GeSi4C5 (Imm2) / PET-OMAD-S (machine-learned potential) / lowest optical phonon frequency at Γ (imaginary shown as negative): 186.7 1/cm / isotropically averaged linear thermal expansion coefficient (TEC) at room temperature: 2.540 ×10⁻⁶ K⁻¹ / mode-averaged Grüneisen parameter at room temperature: 0.701 / isobaric heat capacity at room temperature: 143.7 J/(mol K) / 298.15 K entropy: 101.4 J/(mol K)
PdCuSc2 (Fm-3m, #225) / r2SCAN / lowest optical phonon frequency at Γ (imaginary shown as negative): 77.60 1/cm / isotropically averaged linear thermal expansion coefficient (TEC) at room temperature: 13.66 ×10⁻⁶ K⁻¹ / mode-averaged Grüneisen parameter at room temperature: 1.901 / isobaric heat capacity at room temperature: 99.52 J/(mol K) / 298.15 K entropy: 154.76 J/(mol K)
monoclinic BaCO3 / r2SCAN / lowest optical phonon frequency at Γ (imaginary shown as negative): 62.28 1/cm / isotropically averaged linear thermal expansion coefficient (TEC) at room temperature: 14.76 ×10⁻⁶ K⁻¹ / mode-averaged Grüneisen parameter at room temperature: 0.996 / isobaric heat capacity at room temperature: 84.30 J/(mol K) / 298.15 K entropy: 113.75 J/(mol K) [lab value: BaCO3 (Pnma): linear thermal expansion coefficient 23.2 10⁻⁶/K (powder, 298 to 1067 K, synchrotron X-ray diffraction), heat capacity 85 J/(mol K) (298 K), standard entropy 112.1 J/(mol K) (298.15 K, evaluated compilation)]
CuCdInS3 (Cm, #8) / r2SCAN / lowest optical phonon frequency at Γ (imaginary shown as negative): 57.23 1/cm / isotropically averaged linear thermal expansion coefficient (TEC) at room temperature: 6.869 ×10⁻⁶ K⁻¹ / mode-averaged Grüneisen parameter at room temperature: 0.828 / isobaric heat capacity at room temperature: 138.72 J/(mol K) / 298.15 K entropy: 209.10 J/(mol K)
HfSn2GeO8 (Cmm2, #35) / PET-OMAD-S (machine-learned potential) / lowest optical phonon frequency at Γ (imaginary shown as negative): 85.21 1/cm / isotropically averaged linear thermal expansion coefficient (TEC) at room temperature: 4.180 ×10⁻⁶ K⁻¹ / mode-averaged Grüneisen parameter at room temperature: 0.923 / isobaric heat capacity at room temperature: 226.7 J/(mol K) / 298.15 K entropy: 219.1 J/(mol K)
GeSi4 (Imma) / PET-OMAD-S (machine-learned potential) / lowest optical phonon frequency at Γ (imaginary shown as negative): 76.99 1/cm / isotropically averaged linear thermal expansion coefficient (TEC) at room temperature: 1.686 ×10⁻⁶ K⁻¹ / mode-averaged Grüneisen parameter at room temperature: 0.252 / isobaric heat capacity at room temperature: 103.50 J/(mol K) / 298.15 K entropy: 117.05 J/(mol K)
InNiBi (F-43m) / PBEsol / lowest optical phonon frequency at Γ (imaginary shown as negative): 119.1 1/cm / isotropically averaged linear thermal expansion coefficient (TEC) at room temperature: 16.00 ×10⁻⁶ K⁻¹ / mode-averaged Grüneisen parameter at room temperature: 2.109 / isobaric heat capacity at room temperature: 76.14 J/(mol K) / 298.15 K entropy: 131.13 J/(mol K)
Mg2TaN3 (Cmc21, #36) / PET-OMAD-S (machine-learned potential) / lowest optical phonon frequency at Γ (imaginary shown as negative): 126.3 1/cm / isotropically averaged linear thermal expansion coefficient (TEC) at room temperature: 4.886 ×10⁻⁶ K⁻¹ / mode-averaged Grüneisen parameter at room temperature: 0.784 / isobaric heat capacity at room temperature: 109.02 J/(mol K) / 298.15 K entropy: 102.00 J/(mol K)